compound  symmetry  case  method  remark  ω_max(Γ) [cm^-1]  lab value
SrYO4  Cm, monoclinic  -  MACE-MPA-0 (machine-learned potential)  without LO-TO splitting  875  -
CH5B9Br5Cs  P4/nmm  -  r2SCAN+rVV10  without LO-TO splitting  3253  -
H2HgNCl  Pmma, orthorhombic  under uniaxial strain of +1% in the [010] direction  r2SCAN+D3(BJ)  without LO-TO splitting  3365  -
phosphorus trichloride (PCl3)  P63, hexagonal  at 1 gigapascals  LDA  without LO-TO splitting  491  -
Sc2TiO3  P-3m1, trigonal  -  MACE-MPA-0 (machine-learned potential)  without LO-TO splitting  420  -
BaTiAs2  P63/mmc, hexagonal  (0001) biaxial strain, ε = +1.2%  r²SCAN  without LO-TO splitting  250  -
Ba2Pd2SiGe5  Amm2  -  PBEsol  without LO-TO splitting  287  -
zinc-blende Si0.5Ge0.5  -  -  PET-OMAD-S (machine-learned potential)  without LO-TO splitting  403  Si0.5Ge0.5 (diamond-type random alloy, Fd-3m): highest zone-centre phonon 490 cm⁻¹ (film, 300 K, Raman scattering)
Zn(IO3)(OH)  Cc, monoclinic  -  r2SCAN+rVV10  without LO-TO splitting  3671  -
Ni3Ag2Bi  P-6m2, hexagonal  -  PBEsol  without LO-TO splitting  256  -
PdAuF6  P-1  -  r2SCAN+rVV10  without LO-TO splitting  589  -
YAuGe  P63mc, hexagonal  -  r²SCAN  without LO-TO splitting  199  -
ZrNiAuAl  P-3m1, trigonal  -  HSE06  without LO-TO splitting  324  -
VMoSi  Ima2, orthorhombic  -  PET-MAD-S 1.6 (machine-learned potential)  without LO-TO splitting  478  -
Ta2NbIr3Ga3  Amm2  -  PET-MAD-S 1.6 (machine-learned potential)  without LO-TO splitting  243  -
KAgBa2Sb2  P-6m2  -  SevenNet-l3i5 (machine-learned potential)  without LO-TO splitting  112  -
Ag2SnSeTe2  Cmc21, orthorhombic  -  r²SCAN  without LO-TO splitting  196  -
CaGa2Si2  P-3m1, trigonal  -  PET-OMat-S (machine-learned potential)  without LO-TO splitting  290  -
CaRhF6  R-3, rhombohedral  -  r²SCAN  without LO-TO splitting  612  -
RbLiPbF6  P312, trigonal  -  PET-MAD-S 1.6 (machine-learned potential)  without LO-TO splitting  512  -
Bi4P3Se  Pm, monoclinic  -  HSE06  doubtful: it relaxed to a cell whose proportions differ from the given one's by over 8%; without LO-TO splitting  278  -
half-Heusler ScPtSb  -  (110) biaxial strain, ε = -2%  PBEsol  without LO-TO splitting  247  -
ZrNb2  Cmcm  -  r²SCAN  without LO-TO splitting  206  -
barium bismuth tantalate (BaBi2Ta2O9)  I4/mmm, tetragonal  -  r²SCAN  has imaginary modes; without LO-TO splitting  790  -